Ag$_4$ZnIn$_7$ in P-3m1 by r²SCAN -> nearest neighbours (Zn–In) 2.88 Å, nearest neighbours (Ag–In) 2.92 Å
scheelite-type YVO$_4$, (100) biaxial strain, ε = -2.4% by r²SCAN -> calculated smallest direct gap 3.026 eV; vs expt.: unstrained YVO4 (I41/amd): band gap = 3.8 eV
fluorite CaF$_2$, fluorine divacancy (V$_{\mathrm{F}}$–V$_{\mathrm{F}}$) by r²SCAN -> lowest energy found relative to the nearest pair (charge +2, 3.85 Å apart) -0.33 eV, lowest energy found relative to the nearest pair (charge +2, 4.71 Å apart) -0.44 eV
C$_{14}$H$_{11}$CrNO$_2$ in P-1 by r²SCAN+SOC -> valence spin splitting 0.00 meV, valence spin splitting coefficient α 0.00 eV Å, conduction spin splitting 0.00 meV, conduction spin splitting coefficient α 0.00 eV Å
cubic iridium (111)/trigonal lanthanum oxide (0001) stack, fit 2 by r²SCAN+rVV10 with HSE06 band edges (remark: this method failed a lab check: a barrier's change between two metals on one substrate) -> electron barrier 2.90 eV, hole barrier 2.37 eV
Na2Ag2HgCl6 in C2/m by r²SCAN+rVV10 shifted to the HSE06 gap -> onset of direct absorption at 1 per μm 3.36 eV, calculated onset above band gap 0.44 eV, onset of direct absorption at 10 per μm 3.67 eV, direct absorption at 589 nm 0.00 per μm, efficiency of an ideal solar cell 0.5 μm thick by direct absorption 1.8 %
Sc$_{12}$Ni$_5$Sb in Immm by r²SCAN -> mean Bader basin volume (Sc) 15.1 Å³, mean Bader basin volume (Ni) 26.5 Å³, mean Bader basin volume (Sb) 40.9 Å³
NiRhCu$_4$ in P4/mmm by r²SCAN+SOC -> orbital moments (spins along c, Rh) 0.050 μB
BaMn$_4$N$_3$ in P4/mmm, (110) surface plane by r²SCAN (remark: perhaps lowered by a distortion) -> surface energy 0.38 J/m2
CsCoAmSe3 in Cmcm by r²SCAN+rVV10 -> calculated band gap 0.00 eV
Zr$_5$Ni$_4$Al in P4/m, (100) surface plane, outermost layer a half layer of Zr, subsurface Ni by r²SCAN -> surface energy 2.13 J/m2
BaPt2S4 in P21/m, at 600 K by r²SCAN -> lattice thermal conductivity within one 100 nm grain (a) 1.2 W/(m K), lattice thermal conductivity within one 100 nm grain (b) 1.9 W/(m K), lattice thermal conductivity within one 100 nm grain (c) 0.69 W/(m K)
Y$_3$Ag$_3$SnS$_8$ in R-3m, positive charge carriers (holes) by r²SCAN+SOC (remark: The undoped crystal's own electrons and holes change the coefficient by 10 μV/K or more up to 10¹⁹ per cm³ at 600 K and up to 10²⁰ at 900 K, and the second set's often at heavier doping and lower temperature too. Those values, of which some even have their sign reversed, hang on the gap, and on giving electrons and holes the same relaxation time. r2SCAN usually makes a gap too narrow. HSE06 gives these bands a gap of 1.05 eV) -> Seebeck coefficient at 600 K (doping 1e+18 per cm³) 138 μV/K, Seebeck coefficient at 600 K (doping 1e+19 per cm³) 444 μV/K, Seebeck coefficient at 600 K (doping 1e+20 per cm³) 276 μV/K, Seebeck coefficient at 600 K (doping 1e+21 per cm³) 99 μV/K
Zr$_2$InC MAX phase by GGA-PBEsol -> bulk modulus 129 GPa; vs expt.: bulk modulus = 127 GPa (211 MAX phase, hexagonal, powder, high-pressure XRD in DAC)
Ta5Ru in Cmmm by GGA-PBEsol -> bulk modulus 231 GPa
Li$_3$ZnAl$_2$ in P2$_1$/m, (010) surface plane by r²SCAN -> work function 4.04 eV